Simulation summary

Crystal; Space group; Case; Theory; Remark; Calculated smallest direct gap [eV]; experiment
rhombohedral perovskite LaAlO3; -; under 12 GPa; HSE06@PBE; -; 5.552; LaAlO3 (R-3c) at ambient pressure: band gap = 5.6 eV (single crystal, optical measurement)
MoS2; -; sheet, +0.8% biaxial strain in its plane; GLLB-SC; -; 2.327; -
trigonal Mg3Sb2; #164; under 3 GPa; DFT-PBE; doubtful: the gap is so narrow that the bands may be crossed or inverted; 1.237; -
cubic KMgH3; #221; uniaxial strain ε = -1.5% along [111]; DFT-PBE; -; 4.710; -
rhombohedral Ba2LaSbO6; #148; -; HSE06@PBE; -; 6.024; -
Li3As; P63/mmc; +3% uniaxial strain along [0001]; GW (G₀W₀@PBE); -; 2.344; -
monoclinic GaAlO3; C2/m; (100) surface, 11.8 Å film; DFT-PBEsol; -; 3.276; GaAlO3 (alloy, R-3c): band gap = 6.45 eV (film, XPS energy-loss onset)
BiSbSTe2; -; free-standing 2D crystal, bilayer, 0° twist, Te atop S; PBE+D3(BJ); -; 0.572; -
rhombohedral Ba2CuO2Br; #166; same cell size and shape as Ba2CuO2Cl; DFT-HSE06; -; 3.786; -
SrHfO3; Imma; -; DFT-PBE; -; 4.076; SrHfO3 (Pnma): band gap = 6.1 eV (film, spectroscopic ellipsometry)
tetragonal SrLaAlO4; #107; -; DFT-PBE; -; 3.330; -
orthorhombic Al3P2As; #44; uniaxial ε_[001] = -2.25%, ε_⊥ = 0; DFT-r2SCAN; -; 1.887; -
cubic SrF2; #225; biaxially strained by -3.6% in the (001) plane; GW (G₀W₀@PBE); -; 10.33; -
trigonal Se; #152; -; r2SCAN+rVV10; -; 1.233; smallest direct gap = 1.95 eV (at an unstated temperature)
zinc-blende ZnS; F-43m; -1% uniaxial strain along [110]; PBE+D4+U; -; 2.606; unstrained ZnS (zincblende, F-43m): band gap = 3.54 eV (300 K, direct)
tetragonal LaTeCl; #129; uniaxial strain ε = -3.6% along [110]; PBEsol+D3; -; 0.326; -
SnO; -; free-standing 2D crystal; DFT (LDA); -; 2.867; -
rhombohedral SrAl2TiO6; #155; under 3 GPa; DFT-r2SCAN; -; 2.193; -
SrS; -; (110) slab, ≈8 Å thick, Sr → Sn substitution at the outermost Sr sites; SCAN; -; 1.312; -
wurtzite AlN; -; (0001) plane strained biaxially by +4.5%, remaining dimensions unchanged; HSE06@PBE; -; 4.483; unstrained AlN (2H, P63mc): band gap = 6.2 eV (300 K)
rhombohedral BiGaO3; #148; -; revTPSS; -; 3.128; -
rhombohedral Ga3AlAs4; #160; -; DFT-HSE06; -; 1.598; Ga0.75Al0.25As (alloy, F-43m): band gap = 1.81 eV (film, 300 K, direct, reflectivity)
rhombohedral BaSrTi2O6; #160; biaxially strained by -2% in the (0001) plane; RPBE; -; 1.936; BaSrTi2O6 (alloy, Pm-3m): smallest direct gap = 3.96 eV (film, optical transmittance)
NaCl-type CaSe; -; -; DFT-PBEsol; -; 2.842; smallest direct gap = 4.9 eV